Simulation summary

Q: What does GGA-PBEsol give for TaW2MoP4 (P-6m2)?
A: The bulk modulus is 241 GPa.

Task: estimate the r²SCAN result for tetragonal HfMgN2 (#141).
Answer: volume 11 Å³/atom

Task: estimate the r²SCAN result for Zn4MnSe4S (Imm2).
Answer: field gradient Vzz (Mn) 1.51 ×10²¹ V/m², field gradient's asymmetry (Mn) 0.33, quadrupole coupling size (Mn) 12.0 MHz, highest NQR line (Mn) 3.54 MHz, field gradient Vzz (S) 2.67 ×10²¹ V/m² and field gradient's asymmetry (S) 0.51

Task: estimate the r²SCAN with spin-orbit coupling, by independent particles and with the shift to G0W0's gap, at long wavelengths result for tetragonal ordered CdTe0.5Se0.5 (#115) (gap: G0W0, wavelength: 589, thickness: 500).
Answer: long-wave refractive index by independent particles with spin-orbit coupling 2.55 and long-wave birefringence by independent particles with spin-orbit coupling 0.007

Task: estimate the r²SCAN+rVV10 with HSE06 band edges result for the point defect Si_Be in tetragonal BeCu2SiTe4 (#121).
Answer: transition level above valence band (+2/+1) 0.17 eV, transition level below conduction band (+2/+1) 0.65 eV, transition level above valence band (+1/0) 0.30 eV and transition level below conduction band (+1/0) 0.52 eV

Task: estimate the GGA-PBEsol result for CaAg3Ga2 (Cmmm).
Answer: elastic Debye temperature 276.8 K

Task: estimate the r²SCAN+rVV10 result for tetragonal SnGa4Ba4Se12 (#114).
Answer: rms displacement at 298 K (Ba, c) 0.115 Å, rms displacement at 298 K (Ba, perpendicular to c) 0.129 Å, rms displacement at 298 K (Ga, c) 0.102 Å, rms displacement at 298 K (Ga, perpendicular to c) 0.114 Å, rms displacement at 298 K (Sn, c) 0.106 Å and rms displacement at 298 K (Sn, perpendicular to c) 0.113 Å

Task: estimate the r²SCAN with HSE06 band edges result for the point defect La_i in perovskite TmLaO3 (in the growth regime where the defect forms most readily) (remark: further charges may be stable).
Answer: formation energy with Fermi level at valence band top (charge -3) 22.82 eV

Task: estimate the HSE result for LuN (F-43m).
Answer: volume 17 Å³/atom
Measurements on LuN (Fm-3m) find a volume of 13.53 Å³/atom (diffraction).

Q: What does r²SCAN+rVV10 and r²SCAN give for monoclinic CrBa5N5 (#12)?
A: The mean electronic permittivity is 11.27.

Q: What does r²SCAN give for orthorhombic ordered Hf0.25Ti0.75C (#65)?
A: The shear modulus is 191 GPa and the Young's modulus is 458 GPa.

Q: What does r²SCAN with HSE06 band edges give for the point defect Zr_Er in orthorhombic HfEr2S5 (#62) (remark: further charges may be stable; 4f levels left out)?
A: The transition level above valence band (+1/0) is 1.60 eV and the transition level below conduction band (+1/0) is 0.47 eV.

Task: estimate the GFN1-xTB (tight binding) result for rhombohedral Bi2SnSe2Te2 (#160) ((0001) plane strained biaxially by +1.6%).
Answer: lowest optical phonon at the zone centre (negative if imaginary) 27.23 cm⁻¹

Q: What does r²SCAN give for ScHfCo (C2/m)?
A: The energy of formation is -0.2 eV/atom.

Q: What does r²SCAN give for monoclinic Al2Au6Ge (#12)?
A: The states at the Fermi level per eV per atom of its element (Au 5d) is 0.079, the states at the Fermi level per eV per atom of its element (Al 3p) is 0.36, the states at the Fermi level per eV per atom of its element (Ge 4s) is 0.053 and the states at the Fermi level per eV per atom of its element (Ge 4p) is 0.40.

Task: estimate the r²SCAN result for tetragonal TiRb2CsF7 (#127).
Answer: electron mass (along c) 28 m_e